Computed values

Task: estimate the r2SCAN result for NaSrLaZn₃O₆ (P2₁2₁2₁, #19).
Answer: maximum directional lattice thermal conductivity at 300 K from the Boltzmann transport equation with r2SCAN 2.51 W/(m K)

Q: What does HISS+SOC give for C₈H₅FN₂O₆ (P1̄, #2)?
A: The calculated smallest valence-to-conduction band gap at the same k-point is 4.407 eV.

Q: What does SCAN give for MoPt2 (I4/mmm) (remark: doubtful: the average over energy may be far from the value at the Fermi level itself, and can even change the other way)?
A: The average DOS within approximately ±0.2 eV of the Fermi level is 0.560 states/eV per atom.

Task: estimate the r2SCAN+rVV10 with HSE06 band edges result for body-centered cubic W(110) on an AlNbO₄(001) substrate (remark: this method failed a lab check: a barrier's change between two metals on one substrate).
Answer: barrier height Φ_Bn 0.789 eV and barrier height Φ_Bp 4.33 eV

Q: What does HISS+SOC give for LuAuSi (P6₃mc, #186)?
A: The atomic volume is 19 A^3/atom.
Experiment gives LuAuSi (P-6m2) a volume of 18.79 Å³/atom (diffraction).

Q: What does r2SCAN+rVV10 give for RbBi₂Br₇ (P1̄, #2)?
A: The C11 is 20.7 GPa, the C12 is 11.4 GPa, the C13 is 11.7 GPa, the C22 is 24.7 GPa, the C23 is 12.1 GPa and the C33 is 26.5 GPa.

Q: What does r2SCAN+rVV10 give for Cd₂(C₄H₃O₂N₂)₂(C₂O₄)·2H₂O (P2₁/c, #14)?
A: The E_form is -0.7 eV per atom.

Task: estimate the r2SCAN+rVV10 result for Sc6TeS4 (C2/m).
Answer: average DOS within approximately ±0.4 eV of the Fermi level 0.563 states/eV per atom

Q: What does r2SCAN give for MnInGaAlO6 (P31m) (remark: the magnetic order is undecided)?
A: The net magnetic moment μ is 0.1 μB/atom.

Q: What does r2SCAN give for a neutral native oxygen interstitial (Oᵢ) in LiSr₂AgO₄ (P4/mmm, #123) (32-atom cell, from the pure elements)?
A: The ΔE_f is 0.8 eV.

Q: What does r2SCAN give for NdIr₃B₂ (P6/mmm, #191)?
A: The unscreened plasma frequency is 4.28 eV, the root-mean-square Fermi velocity is 5.21 ×10⁵ m/s, the ρλ is 15.7 ×10⁻¹⁶ Ω m², the ω_p,min is 3.53 eV, the max. plasma freq. is 5.47 eV and the ρ × λ (best axis) is 9.38 ×10⁻¹⁶ Ω m².

Q: What does r2SCAN give for Zr₂TiPd (P4/mmm, #123)?
A: The unscreened free-carrier plasma energy ħω_p is 3.06 eV, the smallest principal Drude plasma energy ħω_p is 2.94 eV, the energy of the lowest plasmon mode is 12.01 eV, the −Re(ε)/Im(ε) at a wavelength of 633 nm is 0.34, the solar-weighted absorptance of an optically thick sample is 39 % and the luminous transmittance of a 10 nm thick film is 25 %.

Task: estimate the r2SCAN result for GaN (P4₂/mnm, #136).
Answer: m_h* (ab plane) 1.1 m0 and m_h* (∥ c) 1.8 m0
When GaN (wurtzite, P63mc) is measured, the hole mass is 0.51 m_e (in the basal plane, light hole) and the hole mass is 0.3 m_e (along c, crystal-field split-off hole).

Task: estimate the HSE06 result for a KNOF₂(100) slab (Pnma, #62) (6.9 Å film).
Answer: calculated E_g 5.1 eV

Q: What does HSE06 give for Zr3MoN6 (Cmc21)?
A: The calculated E_g is 2.5 eV.

Q: What does PET-MAD-S 1.6 (machine-learned potential) give for RuRhAlSi (F4̄3m, #216)?
A: The longitudinal acoustic velocity (polycrystalline average) is 6.512 km s⁻¹, the transverse acoustic velocity v_T in polycrystalline form is 3.640 km s⁻¹ and the Debye temperature derived from elastic moduli is 517.2 K.

Task: estimate the r2SCAN+U result for TiTaO₄ (I4₁md, #109) (at 600 K).
Answer: intragranular κ_lat along the a axis (grain size 100 nm) 3.7 W/(m K), phonon thermal conductivity in the b direction inside one 100 nm grain 3.7 W/(m K) and single-grain lattice thermal conductivity κ_l (c axis, 100 nm grain) 3.4 W/(m K)

Q: What does r2SCAN give for CaRhAs (P6̄2m, #189)?
A: The modulus of rigidity is 62.7 GPa, the Young modulus is 157 GPa, the Poisson's ratio is 0.25, the crystallographic density D_x is 6.54 g/cm³, the bulk modulus is 103 GPa and the universal anisotropy is 0.02.

Q: What does HSE06+SOC give for BiInTe₃ (P2₁/m, #11)?
A: The undoped σ/τ along the least conducting axis at 300 K is 0.0028 ×10¹⁸ per Ω m s, the undoped σ/τ along the least conducting axis at 600 K is 0.058 ×10¹⁸ per Ω m s and the undoped σ/τ along the least conducting axis at 900 K is 0.16 ×10¹⁸ per Ω m s.

Task: estimate the r2SCAN result for Mg₂HfPd₃ (Cmmm, #65).
Answer: Hf quadrupolar coupling magnitude 445 MHz and highest ν_NQR(Hf) 94.9 MHz

Q: What does BEEF-vdW give for a PrAl₂Si₂(101̄1) slab (P3̄m1, #164) (6.4 Å film)?
A: The E_vac − E_F is 3.9 eV.

Q: What does r2SCAN+U give for MgFeGeO4 (Imma) (at 600 K)?
A: The 50% thermal conductivity accumulation frequency is 89 cm⁻¹ and the 90% thermal conductivity accumulation frequency is 221 cm⁻¹.

Q: What does r2SCAN give for Y2O2S (P63/mmc)?
A: The crystallographic density D_x is 4.86 g/cm³ and the atomization energy per atom is 6.88 eV per atom.
Experiment gives Y2O2S (P-3m1) a density of 4.9 g/cm³ (Tb-activated phosphor).

Task: estimate the PBEsol result for Lu₃ScS₈ (P1, #1) (on the lattice of YLu3S8).
Answer: ε(0) 13